Computed values

## La4Rh3 (I-43d, no. 220), Si at infinite dilution
r²SCAN results
remark: it replaces Rh; with a chemical potential of -1.44 eV for the replaced atom
impurity solution energy relative to its pure element: -1.10 eV

## AuZn (P2_1/m, no. 11)
r²SCAN results
E_f: -0.21 eV/atom
measured: AuZn (Pm-3m): formation enthalpy = -46.1 kJ/mol (298 K)

## Mo2RhPt (Pmm2, no. 25)
PBEsol + SOC results
phonon energy at 50% accumulation of the 77 K electrical resistivity: 21 meV

## Rb2UF6 (Immm, no. 71)
HSE06 results
calculated direct band gap: 3.53 eV

## MgZr4C2Bi (P-6m2, no. 187)
r²SCAN results
average partial charge on zirconium by Bader partitioning: 1.36 e
average partial charge on carbon by Bader partitioning: -2.26 e
average partial charge on bismuth by Bader partitioning: -0.89 e

## Zr8C4ON3 (R-3m, no. 166)
r²SCAN results
product of resistivity and electron mean free path along the least favourable axis: 17.4 ×10⁻¹⁶ Ω m²

## orthorhombic SmCrO3
HSE06+D3 results
remark: in its own antiferromagnetic order; 4f moments left out
magnetization M: 0.00 μ_B/atom

## hexagonal Dy2O3
r²SCAN results
vibrational free energy at 50 K: 56 meV atom⁻¹
vibrational free energy at 100 K: 54 meV atom⁻¹
vibrational free energy at 200 K: 42 meV atom⁻¹
vibrational free energy at 298 K: 21 meV atom⁻¹
vibrational free energy at 600 K: -79 meV atom⁻¹
vibrational free energy at 1000 K: -268 meV atom⁻¹

## Sc4Pt7Si2 (Pbam, no. 55)
r²SCAN results
K0: 178 GPa

## Bi2Hg3S2Cl8 (C2/m, no. 12)
PBE+D3 results
unit cell dimension a: 13.071 Å
b: 7.442 Å
unit cell dimension c: 9.314 Å
lattice parameter β: 117.51 °
measured: a = 12.938, b = 7.383, c = 9.261 Å (on the paper's own axes)

## NiTaO4 (P2/c, no. 13)
r2SCAN+U results
modulus of elasticity in shear: 81.5 GPa
tensile modulus: 214 GPa
Poisson's ratio (μ): 0.31
density: 8.10 g/cm^3
bulk modulus: 187 GPa
universal anisotropic index: 0.37

## Sr3Ag2Fe2O5S2 (I4/mmm, no. 139)
r²SCAN results
modulus of elasticity in shear: 47.9 GPa
tensile modulus: 123 GPa
Poisson's ratio (μ): 0.29
density: 5.64 g/cm^3
bulk modulus: 93.0 GPa
universal anisotropic index: 0.73

## MnPt3 (P63/mmc), on the lattice of MnFe3
PBEsol results
c44: 246.2 GPa
VRH Poisson's ratio: 0.385
speed of sound (longitudinal, polycrystalline): 7.769 km/s
polycrystalline shear wave velocity: 3.361 km/s
Debye temperature from elastic constants: 524.5 K

## 57R-SiC (01-12) surface, terminated by C (out of Si4C4) over SiC (out of Si3C3), half a layer of Si4C4, half a layer of Si4C4, Si4C4, Si3C3 (out of Si4C4) and Si3C3, from the bulk band edges
r²SCAN results
surface EA: 3.77 eV
measured: SiC (6H, P63mc): surface electron affinity = 3.45 eV

## PuGa3 (P6_3/mmc, no. 194)
r²SCAN results
volume per atom: 19.5 Å³/atom

## Ba2TbTaO6 (Fm-3m)
r²SCAN results
E_f: -3.47 eV/atom